formula; space group; case; functional; result; observed
Ba₂Br₃H₃O₃Sr; R3; under uniaxial strain of +1% in the [112̄0] direction; SevenNet-l3i5 (machine-learned potential); cell volume per atom 22.2 Å3/atom; -
FeMn₂Nb₃; P4/mmm; -; DFT (r2SCAN); bulk modulus B 212 GPa; -
C₂Co₂LuY; P4₂/mcm; -; DFT (r2SCAN); cell volume per atom 14.8 Å3/atom; -
Al₃PtRu₂; Cmmm; at a pressure of 1.5 GPa; DFT (r2SCAN); lowest zone-center optical phonon frequency (negative if imaginary) 113.7 cm^-1; -
Au₆BaGe₃; R3; -; DFT (r2SCAN); "ratio of absorption cross-section to particle volume for a small sphere suspended in water at wavelengths of 400 to 700 nm 17 μm²/μm³; ratio of absorption cross-section to particle volume for a small sphere suspended in water at wavelengths of 700 to 1350 nm 5.3 μm²/μm³"; -
beta-barium hexafluorozirconate; -; -; MS1; cell volume per atom 15.3 Å3/atom; volume 15.02 Å³/atom (293 K, diffraction)
C2/c SrGa4O7(100) on Pnnm RuAs2(010); -; -; r²SCAN+rVV10 with HSE06 band edges; "VBO (SrGa₄O₇ − RuAs₂) -2.41 eV; CBO (SrGa₄O₇ − RuAs₂) 0.970 eV"; -
Au4GeBi; F-43m; -; DFT (r2SCAN); cell volume per atom 20.6 Å3/atom; -
AlGe₂La₂; C2/c; -; DFT (r2SCAN); "free-carrier plasma frequency 2.82 eV; √⟨v_F²⟩ 3.98 ×10⁵ m/s; resistivity–mean free path product (ρλ) 28.8 ×10⁻¹⁶ Ω m²; minimum plasma energy ħω_p 1.85 eV; highest plasma frequency ω_p in any direction 3.65 eV; ρ_0λ along the best axis 19.2 ×10⁻¹⁶ Ω m²"; -
Al₁₀Ge₂O₁₉; Cmc2₁; -; DFT (r2SCAN); formation enthalpy -2.96 eV/atom; -
O₄PtRu; I4₁md; -; hybrid DFT (HSE06); calculated VBM–CBM gap 1.48 eV; -
Mn₅S₈Zn; F4̄3m; -; DFT (r2SCAN); "magnetic polarization J 0.49 T; spin polarization ratio at the Fermi level 100 %"; -